Calculated properties

crystal  space group  functional  formation energy [eV atom⁻¹]  expt.
mawsonite SnFe2Cu6S8  -  r²SCAN  -0.4  -
AlCoHf4  I422  PBEsol  -0.2  -
Cs2PoBr5Cl  I4mm  r²SCAN  -1.5  -
demicheleite-(Br) (BiSBr)  Pnma  vdW-DF-cx  -0.6  formation enthalpy -168.2 kJ/mol (powder, 298 K, decomposition pressure measurements)
Ba5S4Se  C2/m  r²SCAN  -2.4  -
AgBa5Si2  I4/mcm  r²SCAN  -0.4  -
Cu3Ba2  R-3m  r²SCAN+rVV10  0.0  -
NpS2Cl2  C2/m  r²SCAN+rVV10  -1.7  -
Sn3In2Si2  P1  r²SCAN  0.1  -
CePt  Cmcm  PBE  -1.1  formation enthalpy -207.6 kJ/mol (298 K, high temperature calorimetry)
LiInS2  Pna21  r²SCAN+rVV10  -1.1  -
CuSbS2  Pnma  r²SCAN+rVV10  -0.2  formation enthalpy -126.9 kJ/mol (powder, 298 K, EMF with a Cu+ solid electrolyte)